DFT results

Task: estimate the r²SCAN result for orthorhombic CsPbBr3 (Pnma).
Answer: heat of formation -1.50 eV/atom

Task: estimate the r2SCAN result for WSe2 containing 10^20.7 Ta atoms/cm³, grown at 400 °C and anion richness 0 (0 = anion-poor, 1 = anion-rich) (remark: in holes, at the solubility limit).
Answer: log₁₀(doping limit/cm⁻³) 20.27

Q: What does HSE06 give for Hg2ZnS2Se (I-4m2)?
A: The calculated bandgap is 0.85 eV.

Experimentally, TlBr (CsCl type, Pm-3m) has a Poisson's ratio of 0.323 (single crystal, 298 K, Hill average of single-crystal constants, ultrasonic pulse), a longitudinal speed of sound of 2.133 km/s (single crystal, 293 K, Hill average of single-crystal constants, ultrasonic pulse) and a transverse speed of sound of 1.096 km/s (single crystal, 298 K, Hill average of single-crystal constants, ultrasonic pulse). Experimentally, TlBr (Pm-3m) has a Debye temperature of 114 K (from elastic constants).
Q: What does PBE give for NaCl-type thallous bromide?
A: The isotropic Poisson ratio (VRH) is 0.323, the polycrystalline longitudinal sound velocity is 2.025 km/s, the polycrystalline shear wave velocity is 1.035 km/s and the Debye temperature from elastic wave velocities is 102.0 K.

Task: estimate the HSE06@PBE result for SrMgI4 (R-3m).
Answer: calculated lowest direct band-gap energy E_dir 3.030 eV

Q: What does AM05 give for NbWMo2 (Cmmm)?
A: The electronic DOS in a window of about ±0.2 eV centered on the Fermi energy is 0.451 states/eV per atom and the mean magnitude of the group velocity on the Fermi surface is 7.501 10⁵ m/s.

In experiments on Li2S (Fm-3m) at ambient pressure, the volume is 15.62 Å³/atom (diffraction).
Q: What does PET-OMAD-S (machine-learned potential) give for antifluorite Li2S (Fm-3m) (at 6 GPa)?
A: The V/N is 13.4 Å³/atom.

Task: estimate the PBEsol result for SrHg2Tl (Fm-3m).
Answer: heat of formation -0.43 eV/atom